Computed values

In experiments on MoTe2 (2H, P63/mmc), the band gap is 0.88 eV (300 K, infrared measurement at ambient conditions). HSE06 gives 3R-MoTe$_2$ a calculated energy band gap of 1.25 eV.